First-principles data

wurtzite ZnS [P63mc] by LAK => isotropic shear modulus 39.6 GPa, isotropic Young's modulus 102 GPa, isotropic Poisson's ratio 0.286, elastic constant C11 140 GPa, elastic constant C12 58.3 GPa, elastic constant C13 40.7 GPa; vs experimental value: shear modulus 33.3 GPa (single crystal), Young's modulus 87.3 GPa (single crystal), Poisson's ratio 0.31 (single crystal), C11 122 GPa (single crystal, ultrasonic), C12 59 GPa (single crystal, ultrasonic), C13 45 GPa (wurtzite (2H), single crystal, 298 K)
CsCl-type CsI [Pm-3m] by HSEsol => isotropic shear modulus 7.61 GPa, isotropic Young's modulus 18.9 GPa, isotropic Poisson's ratio 0.242, elastic constant C11 24.6 GPa, elastic constant C12 6.0 GPa, elastic constant C13 6.0 GPa; vs experimental value: shear modulus 7.24 GPa (CsCl type, 298 K, Hill average of measured single-crystal constants, ultrasonic pulse), Young's modulus 18 GPa (cubic, polycrystal, 293 K), Poisson's ratio 0.26 (CsCl type), C11 24.5 GPa (CsCl type, single crystal, 298 K), C12 6.61 GPa (CsCl type, single crystal, 298 K, adiabatic)
NdB6 [Pm-3m] by LDA => isotropic shear modulus 118 GPa, isotropic Young's modulus 294 GPa, isotropic Poisson's ratio 0.242, elastic constant C11 500 GPa, elastic constant C12 35.0 GPa, elastic constant C13 35.0 GPa; vs experimental value: C11 469 GPa (single crystal, 200 K, ultrasonic), C12 73 GPa (single crystal, 200 K, ultrasonic)
MnB4 [P21/c] by PBEsol => isotropic shear modulus 249 GPa, isotropic Young's modulus 581 GPa, isotropic Poisson's ratio 0.166, elastic constant C11 550 GPa, elastic constant C12 94.9 GPa, elastic constant C13 113 GPa
half-Heusler HfCoSb by LAK => isotropic shear modulus 89.0 GPa, isotropic Young's modulus 220 GPa, isotropic Poisson's ratio 0.236, elastic constant C11 286 GPa, elastic constant C12 65.4 GPa, elastic constant C13 65.4 GPa; vs experimental value: Young's modulus 192 GPa (half-Heusler, polycrystal, PEM)
wurtzite ZnO [P63mc] by PBE+D3 => isotropic shear modulus 39.2 GPa, isotropic Young's modulus 107 GPa, isotropic Poisson's ratio 0.369, elastic constant C11 192 GPa, elastic constant C12 116 GPa, elastic constant C13 101 GPa; vs experimental value: shear modulus 45 GPa (hexagonal, polycrystal, 293 K), Young's modulus 123 GPa, Poisson's ratio 0.358 (single crystal), C11 209.7 GPa (single crystal), C12 121.1 GPa (zincite, single crystal, 298 K), C13 105.1 GPa (single crystal)
Cs [Im-3m] by r2SCAN+D3 => isotropic shear modulus 0.708 GPa, isotropic Young's modulus 1.89 GPa, isotropic Poisson's ratio 0.336, elastic constant C11 2.3 GPa, elastic constant C12 1.7 GPa, elastic constant C13 1.7 GPa; vs experimental value: shear modulus 0.67 GPa (bcc, 298 K, annealed), Young's modulus 1.69 GPa (bcc), Poisson's ratio 0.3 (bcc), C11 2.47 GPa (bcc), C12 2.06 GPa (cubic, single crystal, 78 K)
EuB6 [Pm-3m] by LDA => isotropic shear modulus 112 GPa, isotropic Young's modulus 274 GPa, isotropic Poisson's ratio 0.227, elastic constant C11 475 GPa, elastic constant C12 13.5 GPa, elastic constant C13 13.5 GPa; vs experimental value: C11 415 GPa (single crystal, 200 K, ultrasonic), C12 42 GPa (single crystal, 200 K, ultrasonic)